Calculated properties

CrPd₆Al (Cmmm) / DFT-r2SCAN / states at the Fermi level 0.70 per eV per atom
BaZn2As2 (P-3m1), +2% biaxial strain in the (0001) plane, other dimensions held / DFT (LDA) (remark: doubtful: the gap is so narrow that the bands may be crossed or inverted) / calculated band gap 0.08 eV [experiment: unstrained BaZn2As2 (tetragonal ThCr2Si2-type (beta), I4/mmm): band gap 0.23 eV (ceramic, four-probe dc conductivity)]
diamond cubic silicon (Fd-3m), point defect Fᵢ / DFT-r2SCAN / transition level above valence band (+1/-1) 0.55 eV
PdPt₅ (Cmmm) / DFT-r2SCAN / states at Fermi level with spin-orbit coupling 1.16 per eV per atom
AgI (silver(I) iodide) (F-43m) / r²SCAN+rVV10 / mean electron mass 0.21 electron masses [experiment: AgI (phase not stated): electron mass 0.53 m_e (weighted average over directions)]
zinc-blende GaAs (F-43m), S on As's site next to Si on Ga's site / DFT-HSE06 / net spin moment (charge +2) 0 μB / net spin moment (charge +1) 1 μB / net spin moment (charge 0) 0 μB
amorphous Ti₀.₃₉Zr₀.₃₂W₀.₂₉ / DFT-r2SCAN (remark: a learned potential made the glass; some cells are partly ordered) / harmonic heat capacity (500 K) 0.242 J/(g K) / harmonic heat capacity (600 K) 0.243 J/(g K)
Sr2Y2O5 (P4/mmm) / DFT-HSE06 / mean electron mass 0.38 electron masses
Tl2Cu2NpS4 (C2/m) / DFT-r2SCAN / field gradient Vzz (Tl) -3.88 ×10²¹ V/m² / field gradient's asymmetry (Tl) 0.09 / field gradient Vzz (Cu) -1.11 ×10²¹ V/m² / field gradient's asymmetry (Cu) 0.43 / quadrupole coupling size (Cu) 5.90 MHz / highest NQR line (Cu) 3.04 MHz
CaLaZnNbO₆ (P1) / DFT-HSE06 / lowest optical phonon at the zone centre (negative if imaginary) 54.53 cm⁻¹
La₂MgO₂Se₂ (P-4m2), at T = 600 K / DFT-r2SCAN / lattice thermal conductivity within one 100 nm grain (a) 3.7 W/(m K) / lattice thermal conductivity within one 100 nm grain (b) 3.7 W/(m K) / lattice thermal conductivity within one 100 nm grain (c) 0.87 W/(m K)
Ni₂SnAs (Pmmn) / DFT-r2SCAN / mean Bader charge (Ni) -0.12 e / mean Bader charge (Sn) 0.45 e / mean Bader charge (As) -0.21 e
CrI₂Cl (C2/m) / r²SCAN+U+rVV10 / layer ionisation energy 6.35 eV / layer electron affinity 4.81 eV / layer net moment 3 μB per formula unit / layer thickness between outermost nuclei 3.16 Å / layer strain when freed 0.0 % / layer spacing in the crystal 6.59 Å
Y₅Pt₂Sb (I4/mcm), (110) facet, top layer a half-occupied layer of Y₂Sb₂, then 2 Y / DFT-r2SCAN / surface energy 1.24 J/m²
Mn₀.₈₃₃Ni₂.₁₆₇V₂O₈ (Cmce), statistically disordered mixed crystal / r²SCAN+U / mean sizes of spin moments in atomic spheres (Mn) 4.09 μB / mean sizes of spin moments in atomic spheres (Ni) 1.68 μB
Tl₃Sc₃US₈ (R-3m) / r²SCAN+rVV10 / energy of formation -1.62 eV per atom
CaGeN₂ (I-42d) / DFT-r2SCAN (remark: signs depend on the cell's orientation) / piezoelectric stress coefficient (e14) 0.57 C/m² / piezoelectric stress coefficient (e36) 3.32 C/m²
Ca₅MnO₆ (C2/m) / DFT-r2SCAN / elongation of the equilibrium shape 1.01 / flatness of the equilibrium shape 1 / share of the equilibrium shape on its main form of face 67 % / mean surface energy of the equilibrium shape 0.75 J/m² / formation energy of a 5 nm particle -2.882 eV per atom / sphericity of the equilibrium shape 0.81
Ba₄Sb₂O (I4mm) / r²SCAN and r²SCAN+rVV10 (remark: signs depend on the cell's orientation) / ions' part of the Pockels coefficient (r33) -2.64 pm/V / ions' part of the Pockels coefficient (r51) 3.15 pm/V / ions' part of the Pockels coefficient (r13) 1.82 pm/V
BeGeN2 (P-4m2), temperature: 300 / Boltzmann equation in r²SCAN / mean lattice thermal conductivity at 300 K by the Boltzmann equation in r2SCAN 116.23 W/(m K) / lattice thermal conductivity in r2SCAN at 300 K in the worst direction 67.0 W/(m K) / ratio of the best direction's lattice thermal conductivity to the worst's at 300 K by the Boltzmann equation in r2SCAN 2.09 / mean width of the phonons, as a share of their frequency, at 300 K by the Boltzmann equation in r2SCAN 0.22 % / share of the lattice thermal conductivity that is tunnelling between modes at 300 K by the Boltzmann equation in r2SCAN 0.06 %
TiMnIr8 (P4/m) / DFT-HSE06 / calculated band gap 0.00 eV
Pd₆AlBi (Amm2) / PET-OMat-S (machine-learned potential) (remark: without LO-TO splitting) / top optical phonon 218 cm⁻¹
Zr₁₀MnBi₅ (I422) / DFT-r2SCAN / states at Fermi level with spin-orbit coupling 0.71 per eV per atom
TeO₂(101) [P4₁2₁2] on a GaAsO₄(0001) [P3₁21] substrate / r²SCAN+rVV10 / work of separation 1.28 J/m² / shortest distance across 1.85 Å